Calculated properties

ordered Sc0.5In0.5N (P4/nmm) ((2,2) superlattice) was studied in PET-OMat-S (machine-learned potential), where its ΔH_f equals -0.82 eV atom⁻¹.
Measurements on Li2MnO3 (C2/m) find a band gap of 2.17 eV (powder, diffuse reflectance). Within PBEsol+DMFT at 600 K with U = 7.1 eV and no U on the anions, paramagnetic, layered Li2MnO3 (u: 7.1, double counting: following, kelvin: 600) is found to have an energy gap from paramagnetic DMFT of 1.7 eV, a largest long-time local moment (z component, paramagnetic DMFT) of 2.8 μB and a maximum DMFT instantaneous local moment √⟨m_z²⟩ of 3.08 μB.